First-principles data

Crystal; Space group; Case; expt.; Theory; Remark; Volume [A^3/atom]
orthorhombic Zr2CrMnCo2; #63; biaxial ε_∥ = +1.5%, (100) plane; -; HSE06; doubtful: it relaxed to a cell whose proportions differ from the given one's by over 8%; 17.4
SiGe4C; P3m1; at 3 GPa; -; GFN1-xTB (tight binding); -; 19.7
KTlAu4Nb2S8; Pm; -; -; HSE06; -; 28.2
tetragonal NiCu4Zn15; #123; -; -; r2SCAN; -; 13.0
triclinic MgTi3V5O16; #1; -; -; r2SCAN+U; -; 11.0
trigonal Cs2SnF6; #164; -; -; MACE-MPA-0 (machine-learned potential); -; 21.0
KBaHI2; P4/nmm; -; -; r2SCAN+rVV10; -; 34.1
cubic TiNiPtAl; #216; at 8 GPa; -; SCAN; -; 13.1
hexagonal diamond Sn; P63/mmc; -1% biaxial strain in the (0001) plane; unstrained Sn (I41/amd): volume 27.06 Å³/atom (298 K, diffraction); HSE06; -; 34.6
rhombohedral Cs2Eu(CO3)2; #166; -; -; r2SCAN; -; 17.3
monoclinic Hf2CoAs; #11; -; -; r2SCAN; -; 17.1
tetragonal LaY2Co2B2O3; #139; biaxial ε_∥ = +1%, (001) plane; -; r2SCAN; -; 12.7
tetragonal LaIr2Al9; #141; -; -; r2SCAN; -; 16.7
hexagonal LiMgNb3O6; #182; -; -; r2SCAN; -; 10.5
tetragonal MgHg4STe4; #119; -; -; r2SCAN; -; 33.1
Ti2In0.75Ga0.25N; #194; configurationally random alloy; -; r2SCAN; -; 13.9
orthorhombic SrLaNaSSe2; #63; -; -; HSE06; -; 27.6
orthorhombic Ba2GdInSe5; #36; -; volume 29.57 Å³/atom (153 K, diffraction); r2SCAN+rVV10; -; 29.9
tetragonal Eu5Si3; #140; -; -; r2SCAN; -; 28.2
monoclinic CaPd2Si3; #12; -; -; r2SCAN; -; 16.8
rhombohedral La2Pd5Zn12; #166; -; -; r2SCAN; -; 16.7
K2RuOs3O12; C2; -; -; r2SCAN; -; 14.3
CoPtP; P4/nmm; -; -; r2SCAN; -; 12.5
tetragonal LaCuAl6; #123; -; -; LAK; -; 19.5